DFT results

- protactinium mononitride [#225], (2 1 1) surface: r2SCAN meta-GGA surface energy 2.21 J/m2
- Cu6La2CaBa3O13 [#8]: r2SCAN+U energy above hull 19 meV/atom, density 6.10 g/cm³
- Sr2P3 [#52]: r2SCAN meta-GGA colour CIELAB (L*) 60, colour CIELAB (a*) 3, colour CIELAB (b*) 0.00, colour CIELAB (C*) 3
- TbKS2 [#166], Mg on the Tb site: r2SCAN+rVV10 with HSE06 band edges (remark: 4f levels left out) transition level above valence band (0/-1) 0.63 eV, transition level below conduction band (0/-1) 2.57 eV
- Bi3AgS6 [#2], -0.8% [010] uniaxial strain: optPBE-vdW (remark: without LO-TO splitting) highest zone-center phonon 314 cm-1
- Fe2KS3 [#63]: r2SCAN meta-GGA volume 23.0 Å³/atom [measured: volume 22.56 Å³/atom (diffraction)]
- a-Hf2Si2N2O5, S on the O site, mean value for the sites sampled: HSE06 hybrid DFT (remark: this method missed its lab check in oxides; a learned potential made the glass; only 1 of 6 sites gave a value) vertical level above valence band (charge +2 to +1) 3.61 eV, vertical level below conduction band (charge +2 to +1) 0.56 eV, vertical level above valence band (charge +1 to +2) -0.16 eV, vertical level below conduction band (charge +1 to +2) 4.46 eV, vertical level above valence band (charge 0 to +1) 0.37 eV, vertical level below conduction band (charge 0 to +1) 3.94 eV
- Mg4Se3S [#31]: r2SCAN+rVV10 elastic constant (C11) 78.7 GPa, elastic constant (C12) 44.8 GPa, elastic constant (C13) 38.0 GPa, elastic constant (C22) 78.6 GPa, elastic constant (C23) 38.1 GPa, elastic constant (C33) 79.2 GPa
- Cu2ZnGeTe2S2 [C2]: HSE06 hybrid DFT computed least direct gap 1.02 eV, computed band gap with spin-orbit coupling 0.92 eV, computed least direct gap with spin-orbit coupling 0.93 eV
- BiLa7Sb2N2 [#139]: r2SCAN+rVV10 elastic constant (C11) 123 GPa, elastic constant (C12) 31.2 GPa, elastic constant (C13) 45.2 GPa, elastic constant (C33) 124 GPa, elastic constant (C44) 25.2 GPa, elastic constant (C66) 36.6 GPa
- hexagonal rhenium diboride: DFT-LDA elastic constant C33 1097 GPa, elastic constant C44 285 GPa, elastic constant C66 254 GPa [measured: C33 1023 GPa (hexagonal ReB2 type, 295 K, resonant ultrasound spectroscopy), C44 269 GPa (hexagonal ReB2 type, 295 K, resonant ultrasound spectroscopy), C66 241 GPa (hexagonal ReB2 type, 295 K, resonant ultrasound spectroscopy)]
- IrNiYLa [#38]: r2SCAN meta-GGA plasma frequency 4.00 eV, rms Fermi velocity 4.81 ×10⁵ m/s, resistivity times mean free path 15.3 ×10⁻¹⁶ Ω m², lowest plasma frequency 3.75 eV, highest plasma frequency 4.16 eV, resistivity times mean free path along best axis 13.6 ×10⁻¹⁶ Ω m²
- Hg2PBr [#51]: r2SCAN+rVV10 exfoliation energy 87.5 meV/Å², exfoliation energy 356 meV/atom, exfoliation energy without relaxing the layer 110.8 meV/Å², layer ionisation energy 6.74 eV
- CaFe4As3 [Pnma]: r2SCAN meta-GGA magnetic moment 0.00 μB/atom
- NiBiO2F [#8]: r2SCAN+rVV10 magnetic moment 0.00 μB/atom
- Mn6C2N [#162]: r2SCAN meta-GGA absorption of a small sphere in water (400 to 700 nm) 14 μm²/μm³, absorption of a small sphere in water (700 to 1350 nm) 4.9 μm²/μm³
- a-Zr17Ti16.3O66.7: r2SCAN+rVV10 (remark: a learned potential made the glass) Cahill-Pohl minimum thermal conductivity at 300 K 1.2 W/(m K), Cahill-Pohl minimum thermal conductivity at high temperature 1.4 W/(m K), longitudinal speed of sound 6.31 km/s, transverse speed of sound 3.29 km/s
- tetragonal gold(I) bromide (001)/cubic silver phosphate (100): r2SCAN+rVV10 work of separation 0.40 J/m², shortest distance across 2.89 Å, interface dipole -0.93 eV
- Al11O15N [#1]: HSE06 hybrid DFT volume 9.2 Å³/atom
- beta-niobium subnitride: r2SCAN meta-GGA absorption of a small sphere in water (400 to 700 nm) 11 μm²/μm³, absorption of a small sphere in water (700 to 1350 nm) 3.5 μm²/μm³
- TiScLa4LiO10 [#4]: HSE06 hybrid DFT computed least direct gap 5.11 eV, computed band gap with spin-orbit coupling 5.07 eV
- Si2Te [#63], hole-type charge carriers: HSE06 with spin–orbit coupling highest power factor over relaxation time (300 K) 5.1 ×10¹⁰ W/(m K² s), highest power factor over relaxation time (600 K) 12 ×10¹⁰ W/(m K² s), highest power factor over relaxation time (900 K) 22 ×10¹⁰ W/(m K² s)
- BeLiN [#14], (0 0 1) surface, 11.8 Å slab: N12 surface electron affinity 3.13 eV
- In2TiO5 [Pnma], start: r²SCAN: G0W0@r2SCAN least direct gap by G0W0 from r2SCAN 3.92 eV, excess of the least direct gap over the band gap by G0W0 from r2SCAN 0.03 eV